Experimental results

formula & method & unit-cell volume \\
\hline
H4WNCl6 (C2/c, Z = 4, diffraction) & experiment & 846.6 Å³, or 17.64 Å³ per atom \\